DFT results

Formula & Symmetry & System & measured & Functional & Remark & Result \\
\hline
Mo4GaGeC2 & P-6m2, hexagonal & - & - & r²SCAN & - & mean Bader charge (Mo) 0.93 e; mean Bader charge (Ga) -0.27 e; mean Bader charge (Ge) -0.48 e; mean Bader charge (C) -1.48 e \\
Ca2Au3InAl4 & P-4m2, tetragonal & - & - & r²SCAN & - & resistivity times mean free path along worst axis 20.7 ×10⁻¹⁶ Ω m² \\
Zn2AlCr3Se8 & R-3m, rhombohedral & at 600 K & - & r²SCAN & - & frequency below which heat is carried (50%) 50 cm-1; frequency below which heat is carried (90%) 118 cm-1 \\
ordered In0.5Al0.5N & Pna2_1, orthorhombic & - & - & r²SCAN & - & powder d 1.64 pm/V; largest d with pump and harmonic polarised alike 2.69 pm/V; Miller ratio 0.018 pm/V \\
Sc2OsIr & Fm-3m & - & - & r²SCAN & - & states at the Fermi level per eV per atom of its element (Sc 3d) 0.40; states at the Fermi level per eV per atom of its element (Os 5d) 0.32; states at the Fermi level per eV per atom of its element (Ir 5d) 0.18 \\
HgCd3Cl8 & R-3m & interstitial Hg & - & r2SCAN+rVV10 with HSE06 band edges & further charges may be stable & zero phonon line (hole capture at charge +1) 2.24 eV; relaxation energy (hole capture at charge +1) 0.60 eV; mean phonon energy (hole capture at charge +1) 26 meV; lower bound on the Huang Rhys factor (hole capture at charge +1) 23.0; classical barrier to nonradiative capture (hole capture at charge +1) 1.10 eV; emission peak if radiative (hole capture at charge +1) 1.63 eV \\
LaF & P42/mmc & - & - & r²SCAN & - & volume 24 Å³/atom \\
Ni2MnCu & C2/c, monoclinic & - & - & PBEsol+DMFT & not the ground state & largest lasting moment of a d shell in the paramagnet 3.508 μB; largest instantaneous moment of a d shell 3.667 μB \\
Ca3LaZn8 & R3m, rhombohedral & - & - & r²SCAN & metallic, and in good metals electrons carry most of the heat & bulk over shear modulus 1.63; longitudinal sound speed 4.32 km/s; transverse sound speed 2.51 km/s; mean sound speed 2.78 km/s; Debye temperature 305 K; minimum lattice thermal conductivity 0.70 W/(m K) \\
CuZnSe2 & Pmn21 & - & - & r²SCAN & - & field gradient Vzz (Cu) -1.16 ×10²¹ V/m²; field gradient's asymmetry (Cu) 0.54; quadrupole coupling size (Cu) 6.16 MHz; highest NQR line (Cu) 3.23 MHz; field gradient Vzz (Zn) -0.31 ×10²¹ V/m²; field gradient's asymmetry (Zn) 0.37 \\
LaCuO3 & R-3c & +0.5% biaxial strain in the (0001) plane & unstrained LaCuO3 (R-3c): volume 11.54 Å³/atom (diffraction) & MACE-MPA-0 (machine-learned potential) & - & volume 12 Å³/atom \\
shimazakiite-4O (Ca2B2O5) & - & (102) face, terminated by O (out of CaBO2) over Ca (out of CaO), BO, O (out of CaO), CaBO (out of CaBO2) and CaO2 & - & r²SCAN & - & outer atoms move out from slab middle (O) -0.09 Å \\